DFT results

Within r2SCAN meta-GGA, Zn<sub>2</sub>OS (I-42d) is found to have a bulk modulus B of 108 GPa.

PdZnAl<sub>4</sub> (I4<sub>1</sub>/amd) was studied in r2SCAN meta-GGA, where its bulk modulus B equals 101 GPa.

C7H11NO7 (P21) was studied in r2SCAN+rVV10, where its bulk modulus B equals 20 GPa.

zircon-type CeVO<sub>4</sub> was studied in revPBE, Reuss's bound, as under hydrostatic pressure, where its bulk modulus B equals 78 GPa. As measured, it has a bulk modulus of 118.9 GPa (zircon, high-pressure powder XRD).

Within r2SCAN+U, Na<sub>2</sub>CoSi<sub>4</sub>O<sub>10</sub> (P-1) is found to have a bulk modulus B of 55 GPa.

Sc<sub>2</sub>Os<sub>5</sub>B<sub>4</sub> (Pbam) was studied in r2SCAN meta-GGA, where its bulk modulus B equals 295 GPa.

Within r2SCAN meta-GGA, ordered Sn<sub>0.875</sub>Ge<sub>0.125</sub>O<sub>2</sub> (Immm) is found to have a bulk modulus B of 210 GPa.

forsterite (Mg<sub>2</sub>SiO<sub>4</sub>) (Pnma) was studied in r2SCAN meta-GGA, where its bulk modulus B equals 132 GPa. As measured, it has a bulk modulus of 125 GPa (olivine, single crystal, 300 K, high-pressure single-crystal X-ray diffraction).

Li<sub>2</sub>SrMg<sub>10</sub> (Fmmm) was studied in r2SCAN meta-GGA, where its bulk modulus B equals 31 GPa.

FeRuO4 (I41md) was studied in r2SCAN+U, where its bulk modulus B equals 213 GPa.

Within r2SCAN meta-GGA, TaAs (I4<sub>1</sub>md) is found to have a bulk modulus B of 188 GPa.

ZrCuGaAl (Pmmm) was studied in r2SCAN meta-GGA, where its bulk modulus B equals 121 GPa.

Within r2SCAN+rVV10, Ba4CuInS6 (P21/c) is found to have a bulk modulus B of 39 GPa.

Within r2SCAN meta-GGA, NaZnSiO3(OH) (P212121) is found to have a bulk modulus B of 73 GPa.

Ti4IrZn (P4/mmm) was studied in PET-OMat-S (machine-learned potential), where its bulk modulus B equals 133 GPa.

Within DFT (PBEsol), V<sub>2</sub>Mo (Fmmm) is found to have a bulk modulus B of 224 GPa.